First-principles data

Y3Ir2Zn (P4/mmm) by r2SCAN+D3(BJ)-ATM -> volume 20.5 Å³/atom
Pt2Sn5 (R-3m) by r²SCAN -> volume 23.8 Å³/atom
Pb3CdSnS5 (R3m), +1% uniaxial strain parallel to [0001] by r²SCAN -> volume 24.9 Å³/atom
MoP (Cmcm) by GGA-PBEsol -> volume 13.7 Å³/atom; vs experimental value: MoP (P-6m2): volume 14.35 Å³/atom (diffraction)